Calculated properties

* BFO3Yb2 in Amm2: r²SCAN E_f -3.1 eV per atom
* C3Ta2Zr in I4/mmm: r²SCAN E_f -0.8 eV per atom
* H2Na2Pd in I4/mmm: GGA-PBE E_f -0.3 eV per atom
* CdLiPS4 in I-4: PET-OMat-S (machine-learned potential) E_f -0.6 eV per atom
* zirconium nitride chloride in R-3m: HSE06+D3 E_f -2.1 eV per atom
* SiPt in Pmma: GGA-PBEsol E_f -0.3 eV per atom [experiment: SiPt (Pnma): formation enthalpy = -120 kJ/mol (298.15 K)]
* SeTa2 in P4/nmm: vdW-DF3-opt2 E_f -0.5 eV per atom
* CaPtGe in Pnma: GGA-PBE E_f -0.9 eV per atom
* B2GaP3 in P3m1: GGA-PBEsol E_f -0.2 eV per atom
* GeScZr in Pnma: r²SCAN E_f -0.7 eV per atom
* Ba2GeO6Si in Cm: r2SCAN+rVV10 E_f -2.9 eV per atom
* CoPRu in Pnma: r2SCAN+rVV10 E_f -0.4 eV per atom
* CPZr2 in P-3m1: PET-OMat-S (machine-learned potential) E_f -1.0 eV per atom
* Ba2CrS4 in P21/m: r²SCAN E_f -1.8 eV per atom
* MoMn4SiB2 in I4/mcm: r²SCAN E_f -0.3 eV per atom
* NiS3 in P21/m: GGA-PBE E_f -0.1 eV per atom